crystal  space group  case  functional  remark  result  observed
CoLa$_8$Pt$_2$  C2/m, monoclinic  -  r2SCAN  -  stiffness coefficient c$_{11}$ 43.9 GPa; stiffness coefficient c$_{12}$ 17.1 GPa; stiffness coefficient c$_{13}$ 19.1 GPa; stiffness coefficient c$_{22}$ 70.9 GPa; stiffness coefficient c$_{23}$ 21.8 GPa; stiffness coefficient c$_{33}$ 39.1 GPa  -
Mg$_2$S$_2$Si$_3$Te$_6$  C2, monoclinic  -  r2SCAN+rVV10  -  volume per atom 33.7 Å^3/atom  -
FrCrTe2  R-3m  -  MS2  -  highest spin magnetic moment among all atomic sites 3.110 μB  -
Cl$_6$CuNiTl$_2$  I4/mmm, tetragonal  -  r2SCAN+U  -  volume per atom 23.3 Å^3/atom  -
P$_6$Pt$_4$Sr  C2/c, monoclinic  -  r2SCAN shifted to the HSE06 gap  -  computed blueshift of the absorption onset from the bandgap 0.31 eV; direct optical absorption onset E$_{onset}$ at 10 μm⁻¹ 1.80 eV; direct absorption coefficient at 589 nm 21 per μm; ideal solar cell efficiency η (thickness L = 0.5 μm, direct absorption) 20.5 %  -
Ag$_2$CdSSe$_3$Si  Cm, monoclinic  F$_\text{Se}$ defect, 2a site at x = 0.67, y = 0, z = 0.24, growth conditions giving the lowest defect formation energy  r2SCAN+rVV10 with HSE06 band edges  further charges may be stable  formation energy at the VBM for charge state +1 0.55 eV; formation energy at the VBM for charge state -1 3.47 eV  -
AuClCs$_2$  Fm-3m, cubic  temperature: 600, bands: hse06, doping: 21  Boltzmann transport at a constant relaxation time (r2SCAN's bands fitted to HSE06's, with spin-orbit coupling)  -  p-type Seebeck coefficient S (CRTA, p = 10²¹ cm⁻³, T = 600 K) 230 uV/K; m*$_{cond}$ (p = 10²¹ cm⁻³, T = 600 K) 7.01 mₑ; N$_v$*K* (p = 10²¹ cm⁻³, T = 600 K) 0.8; peak thermoelectric power factor (PF) for holes at 600 K with a constant relaxation time of 10 fs 21.3 μW/(cm K²); best-axis power factor S²σ at optimal hole doping at 600 K for a relaxation time of 10 fs 21.3 μW/(cm K²); p-type power factor anisotropy at 600 K (best-axis peak over worst-axis value at the same doping) 1.0  -
SSe$_3$TeZn$_5$(11-20) surface  R3m, rhombohedral  slab thickness = 4.0 Å  GAM  -  surface electron affinity χ 3.23 eV  -
CuLaSrTe$_3$  P2$_1$/m, monoclinic  -  r2SCAN+rVV10  -  Te 5s-band center vs. VBM (occupied states) -10.85 eV; 5p orbital population per Te atom (occupied states) 4.8; Te 5p-band center vs. VBM (occupied states) -2.46 eV  -
banalsite (Al$_4$BaNa$_2$O$_{16}$Si$_4$)  Iba2, orthorhombic  -  r2SCAN  -  electric field gradient V$_{zz}$ at Na 1.01 ×10²¹ V/m²; EFG asymmetry parameter η at the Na site 0.72; magnitude of C$_Q$(Na) 2.55 MHz; maximum sodium nuclear quadrupole resonance (NQR) frequency 1.38 MHz; electric field gradient V$_{zz}$ at Ba 6.06 ×10²¹ V/m²; EFG asymmetry parameter η at the Ba site 0.23  -
CrCuS$_4$Sn  Imma, orthorhombic  -  r2SCAN  -  E_above_hull 0.0 meV per atom; atomization energy per atom 3.93 eV/atom; ρ$_{calc}$ 4.55 g/cc; E$_{form}$ (SOC) -0.721 eV/atom  CrCuS4Sn (cubic, Fd-3m): density 4.587 g/cm³ (calculated from lattice parameter)
Sn2HfSiO8  Imm2  -  evGW0@r2SCAN  -  computed bandgap energy 4.30 eV  -
α-O$_4$Sr$_2$V  -  -  PBEsol+DMFT  -  largest local d moment surviving at long times in the paramagnet 0.677 μB; largest unscreened (instantaneous) d-shell local moment 1.575 μB; ratio of the quasiparticle effective mass to the band mass 2.097  -
AgAlF6  R-3  -  r2SCAN+rVV10  -  formation energy per atom -2.49 eV/atom  -
Ba$_2$Cu$_2$Se$_5$Zr  C2/m, monoclinic  absolute temperature 300 K  r2SCAN+rVV10  -  a-axis lattice thermal conductivity of a single 100 nm grain 0.97 W m⁻¹ K⁻¹; single-grain lattice thermal conductivity κ$_l$ (b axis, 100 nm grain) 2.0 W m⁻¹ K⁻¹; grain-interior phonon thermal conductivity parallel to c at 100 nm grain size 0.78 W m⁻¹ K⁻¹  -
cinnabar-type mercury oxide  -  Ir$_\text{Hg}$ defect, sublattice concentration 1/12  rVV10  doubtful: the moment doesn't fit the electron count, so bands are partly filled on this k-mesh  computed energy gap between occupied and unoccupied states 0.000 eV  -
Cs2NaEuBr6  Fm-3m  -  r2SCAN+rVV10  -  maximum local spin magnetic moment μ$_{spin}$ within a sphere 6.23 μB  -
Pm(0001) contact on MgCN$_2$(01-12)  -  -  r2SCAN+rVV10 with HSE06 band edges  this method failed a lab check: a barrier's change between two metals on one substrate; 4f levels left out  φ$_{Bn}$ 1.38 eV; φ$_{Bp}$ 3.65 eV  -
AlP(110) on a B$_6$As(10-11) substrate  -  -  r2SCAN+rVV10  -  shortest nearest-neighbor distance across the interface 1.95 Å; potential step due to the interface dipole -1.08 eV  -
zirconium titanate (ZrTiO$_4$)  C2/m, monoclinic  -  r2SCAN  -  E_above_hull 72 meV per atom; atomization energy per atom 7.09 eV/atom; ρ$_{calc}$ 4.22 g/cc  ZrTiO4 (orthorhombic, Pbcn): density 5.15 g/cm³ (theoretical density from unit cell)
Sr2AgAl7  P4mm  -  r2SCAN  -  bulk elastic modulus 62 GPa  -
W2CrSe4Te2  P3m1  neutral Se vacancy (site 3 of 4), 36-atom cell  optB88-vdW  -  total spin magnetic moment of the cell 0.000 μB; highest spin magnetic moment among all atomic sites 0.000 μB  -
C15 Co$_2$Nb  Fd-3m, cubic  -  LDA  -  volume per atom 11.9 Å^3/atom  volume 12.95 Å³/atom (diffraction)
FrSe$_2$Y  R-3m, rhombohedral  +1.6% uniaxial deformation along [11-20]  PET-MAD-S 1.6 (machine-learned potential)  -  lowest ω$_{opt}$(Γ) (< 0 if imaginary) 37.06 cm-1  -